{"compound": "CdHg3Pb2S3Se3", "space_group": "P31m", "method": "DFT-LDA", "atomic volume [Å^3/atom]": 28.9}
{"compound": "orthorhombic CsSnBr3", "space_group": "Pnma", "method": "HSEsol", "atomic volume [Å^3/atom]": 37.8}
{"compound": "BaPdP2", "space_group": "I4/mmm", "system": "no spin", "method": "r²SCAN", "atomic volume [Å^3/atom]": 24.0}
{"compound": "AlCTi2 MAX phase", "system": "+2% biaxial strain in the (0001) plane", "method": "DFT-LDA", "atomic volume [Å^3/atom]": 13.7}
{"compound": "AsBrHf2Te4", "space_group": "Pm", "method": "rev-vdW-DF2", "atomic volume [Å^3/atom]": 27.4}
{"compound": "B2 TiRu", "space_group": "Pm-3m", "system": "at 3 GPa", "experiment": "TiRu (Pm-3m) at ambient pressure: volume 14.47 Å³/atom (diffraction)", "method": "GGA-PBEsol", "atomic volume [Å^3/atom]": 13.9}
{"compound": "AuSbY", "space_group": "F-43m", "method": "r²SCAN", "atomic volume [Å^3/atom]": 25.9}
{"compound": "MoTaW2", "space_group": "P4/mmm", "method": "GGA-PBE", "atomic volume [Å^3/atom]": 16.5}
{"compound": "AlBP2", "space_group": "R3m", "system": "+1.6% uniaxial strain along [0001]", "method": "optB88-vdW", "atomic volume [Å^3/atom]": 16.8}
{"compound": "AlAu2Sc", "space_group": "Fm-3m", "method": "r²SCAN", "atomic volume [Å^3/atom]": 17.6}
{"compound": "dolomite (C2CaMgO6)", "system": "at 12 GPa", "experiment": "C2CaMgO6 (R-3) at ambient pressure: volume 10.69 Å³/atom (diffraction)", "method": "GGA-PBE", "atomic volume [Å^3/atom]": 9.9}
{"compound": "CaCrMoO4", "space_group": "Imma", "method": "r²SCAN+U", "atomic volume [Å^3/atom]": 12.6}